Crystal & Space group & System & Theory & Remark & Result & lab value \\
\hline
B19 TiAu & Pmma & - & DFT-PBEsol & - & density of states within about 0.4 eV of the Fermi level 1.079 states/eV per atom; spin polarisation near the Fermi level 7.27 %; shear modulus (Hill average) 56.87 GPa; Young's modulus (Hill average) 152.0 GPa; largest spin moment on one atom 0.431 μB; Poisson's ratio (Hill average) 0.337 & ordered moment 0.15 μB (orthorhombic Pmma, for Ti, neutron diffraction) \\
Hg2(H4TeO6)(H6TeO6)·2H2O & P-1 & - & r2SCAN+rVV10 & - & shear modulus 11.5 GPa; Young's modulus 29.3 GPa; Poisson ratio 0.28; density 4.53 g/cm³; hydrostatic bulk modulus 19.2 GPa; universal anisotropy index 3.2 & - \\
CaCu2Ga3 & P6/mmm & - & DFT (r2SCAN) & - & quadrupole coupling size (Cu) 1.75 MHz; highest NQR line (Cu) 0.877 MHz; field gradient Vzz (Ga) -4.82 ×10²¹ V/m²; field gradient's asymmetry (Ga) 0.15; quadrupole coupling size (Ga) 19.9 MHz; highest NQR line (Ga) 10.0 MHz & - \\
BiFeF6 & R-3 & - & r2SCAN+U & - & distance to the next valence band of its spin 0.50 eV & - \\
LaAlGe & I41md & - & r2SCAN + spin-orbit coupling & The undoped crystal's own electrons and holes change the coefficient by 10 μV/K or more up to 10²⁰ per cm³ at 300 K, up to 10²¹ at 600 K and up to 10²¹ at 900 K, and the second set's often at heavier doping and lower temperature too. Those values, of which some even have their sign reversed, hang on the overlap, and on giving electrons and holes the same relaxation time. r2SCAN can close a real gap. HSE06 gives these bands no gap & undoped conductivity over relaxation time (a, 300 K) 43 ×10¹⁸ per Ω m s; undoped conductivity over relaxation time (a, 600 K) 61 ×10¹⁸ per Ω m s; undoped conductivity over relaxation time (a, 900 K) 82 ×10¹⁸ per Ω m s; undoped conductivity over relaxation time (c, 300 K) 28 ×10¹⁸ per Ω m s; undoped conductivity over relaxation time (c, 600 K) 41 ×10¹⁸ per Ω m s; undoped conductivity over relaxation time (c, 900 K) 56 ×10¹⁸ per Ω m s & - \\
Ta2Ru3Pd3 & Pmmm & - & DFT (r2SCAN) & - & elastic constant (C11) 396 GPa; elastic constant (C12) 179 GPa; elastic constant (C13) 219 GPa; elastic constant (C22) 400 GPa; elastic constant (C23) 209 GPa; elastic constant (C33) 379 GPa & - \\
Ta(NH3)3F5 & P21/c & - & r2SCAN and r2SCAN+rVV10 & - & static permittivity 4.7 & - \\
Ca2Cu4Ga3Ge & P-4m2 & - & DFT (r2SCAN) & - & plasma frequency 5.37 eV; rms Fermi velocity 7.20 ×10⁵ m/s; resistivity times mean free path 13.0 ×10⁻¹⁶ Ω m²; lowest plasma frequency 2.65 eV; highest plasma frequency 6.30 eV; resistivity times mean free path along best axis 9.52 ×10⁻¹⁶ Ω m² & - \\
Rb3TiF8 & Cmcm & - & hybrid DFT (HSE06) & - & theoretical least direct gap 4.46 eV & - \\
Cd3HgZn3S7 & R3m & - & DFT (r2SCAN) & without LO-TO splitting & top optical phonon 338 cm-1 & - \\
CsRbGe2F6 & Pm & - & DFT-PBEsol & - & lowest optical phonon at the zone centre (negative if imaginary) 32.74 cm⁻¹ & - \\
Ge (111) (Fd-3m)/BiCuS2 (100) (Pnma) heterointerface, coincidence cell 2 & - & - & r2SCAN+rVV10 with HSE06 band edges & - & valence offset (film less substrate) 0.858 eV; conduction offset (film less substrate) 0.327 eV & - \\
TiNb2Ge6 & C222 & - & N12 & - & density of states within about 0.4 eV of the Fermi level 0.346 states/eV per atom & - \\
Mg2Y2LuIn & P-3m1 & +1.5% biaxial strain in the (0001) plane, other dimensions held & BLYP & - & density of states within about 0.2 eV of the Fermi level 0.874 states/eV per atom; energy relative to the unstrained cell 4.329 meV/atom; mean in-plane stress, positive in tension 1.686 GPa & - \\
CaCu2SiS4 & I-42m & - & r2SCAN+D3(BJ) & - & lowest optical phonon at the zone centre (negative if imaginary) 64.82 cm⁻¹; mean electronic relative permittivity 6.248; long-wavelength refractive index (mean over directions) 2.500; birefringence (extraordinary less ordinary index) -0.123 & - \\
spinel MgCo2O4 & - & temperature: 300, mass of: Co, mass: 27.0 & Boltzmann equation in r2SCAN, with Co's mass set to 27 & - & mean lattice thermal conductivity at 300 K by the Boltzmann equation in r2SCAN, with one element's mass changed 60.72 W/(m K); lattice thermal conductivity in its best direction at 300 K by the Boltzmann equation in r2SCAN, with one element's mass changed 60.72 W/(m K); lattice thermal conductivity in its worst direction at 300 K by the Boltzmann equation in r2SCAN, with one element's mass changed 60.72 W/(m K); ratio of the best direction's lattice thermal conductivity to the worst's at 300 K by the Boltzmann equation in r2SCAN, with one element's mass changed 1.00; mean lattice thermal conductivity with one isotope of each element at 300 K by the Boltzmann equation in r2SCAN, with one element's mass changed 61.84 W/(m K); mean width of the phonons, as a share of their frequency, at 300 K by the Boltzmann equation in r2SCAN, with one element's mass changed 0.40 % & - \\